Calculated properties

Rb2U2O7 in P21/c by r²SCAN+SOC -> intrinsic Seebeck coefficient at 900 K -98 μV K⁻¹
K3NaOs2O8 in P-3m1 by r2SCAN meta-GGA -> sodium electric field gradient (V_zz) -0.60 ×10²¹ V/m², asymmetry parameter of the electric field gradient at Na 0.00, absolute value of eQV_zz/h at the sodium nucleus 1.51 MHz, maximum sodium nuclear quadrupole resonance (NQR) frequency 0.753 MHz
Pb2Cu(BO3)2 in P21/c by r2SCAN meta-GGA (remark: without LO-TO splitting) -> highest-frequency Γ mode without LO–TO splitting 1299 cm-1
Rb3AgF4 in Pmn21 by r2SCAN meta-GGA -> shortest Ag–F distance 2.34 Å, shortest Rb–F distance 2.69 Å
HfCo2RuB in P4/mmm by r2SCAN meta-GGA -> Drude plasma frequency 2.63 eV, √⟨v_F²⟩ 2.92 ×10⁵ m/s, product of resistivity and mean free path 22.1 ×10⁻¹⁶ Ω m², plasma frequency along the direction where it is lowest 2.11 eV, maximum Drude plasma frequency 2.85 eV, resistivity–mean free path product along the best axis 19.3 ×10⁻¹⁶ Ω m²
Te4O9 in R-3, C atom occupying an O lattice site, Wyckoff position 18f (0.03, 0.77, 0.55) by r²SCAN+rVV10 with HSE06 band edges (remark: further charges may be stable) -> ZPL energy for hole capture by the +3 charge state 1.94 eV, d_FC (hole capture, initial charge state +3) 1.05 eV, mean phonon energy ħω for hole capture at q = +3 61 meV, lower-bound estimate of the Huang–Rhys parameter S for hole trapping in charge state +3 17.2, classical NMP hole-capture barrier (initial charge state +3) 0.19 eV, E_em (radiative h⁺ capture, initial charge +3) 0.89 eV
InZr3F15 in R-3c by r2SCAN meta-GGA -> rms vibrational amplitude of indium in the c direction at 298 K 0.076 Å, root-mean-square displacement of indium perpendicular to the c axis at 298 K 0.068 Å, rms vibrational amplitude of zirconium in the c direction at 298 K 0.057 Å, root-mean-square displacement of zirconium perpendicular to the c axis at 298 K 0.064 Å, rms vibrational amplitude of fluorine in the c direction at 298 K 0.107 Å, root-mean-square displacement of fluorine perpendicular to the c axis at 298 K 0.113 Å
CuAlGeSe4 in I-4 by HSE06 hybrid DFT -> calculated energy gap 2.06 eV [observed: CuAlGeSe4 (tetragonal): band gap 2.25 eV]
C12H6N2O2S in P21/c by r²SCAN+D3(BJ) -> volume per atom 10.7 Å³/atom [observed: volume 10.99 Å³/atom (120 K, diffraction)]
InAl2P3 in Imm2 by DFT (PBEsol) -> wavenumber of the lowest-lying optical phonon at the Brillouin zone centre (negative if imaginary) 86.57 cm-1, orientation-averaged phonon thermal conductivity at room temperature 28.57 W/(m·K), lattice thermal conductivity (κ_xx + κ_yy + κ_zz)/3 at room temperature with one isotope per element 28.63 W/(m·K)
amorphous Ge–S (46 at.% Ge and 54 at.% S) by r²SCAN+rVV10 (remark: a learned potential made the glass) -> harmonic specific heat at 100 K 0.271 J g⁻¹ K⁻¹, harmonic specific heat at 150 K 0.353 J g⁻¹ K⁻¹, harmonic specific heat at 200 K 0.400 J g⁻¹ K⁻¹, harmonic specific heat at 250 K 0.428 J g⁻¹ K⁻¹, harmonic specific heat at room temperature 0.445 J g⁻¹ K⁻¹, harmonic specific heat at 400 K 0.464 J g⁻¹ K⁻¹
La2CoGa6 in Fm-3m by r2SCAN meta-GGA -> 11 component of the elastic stiffness tensor in Voigt notation 163 GPa, 12 component of the elastic stiffness tensor in Voigt notation 34.4 GPa, 44 component of the elastic stiffness tensor in Voigt notation 32.4 GPa
CdNbPd2 in P4/mmm by r²SCAN+rVV10 -> DOS within ~0.2 eV of E_F 0.466 states/eV per atom, mean magnitude of the group velocity on the Fermi surface 5.578 10⁵ m/s
MnPt2 in Cmcm by r²SCAN+SOC -> magnetocrystalline anisotropy constant 6.88 MJ/m³, E_MAE 1.9 meV per magnetic atom
SrPbO2 in C2/c by HSE06 hybrid DFT -> calculated energy gap 2.16 eV
SrZrV2O8 in P-3m1, conduction-band electrons by r²SCAN+SOC -> Seebeck coefficient α for a doping density of 1e+18/cm³ at 900 K -756 μV K⁻¹, Seebeck coefficient α for a doping density of 1e+19/cm³ at 900 K -558 μV K⁻¹, Seebeck coefficient α for a doping density of 1e+20/cm³ at 900 K -361 μV K⁻¹, Seebeck coefficient α for a doping density of 1e+21/cm³ at 900 K -174 μV K⁻¹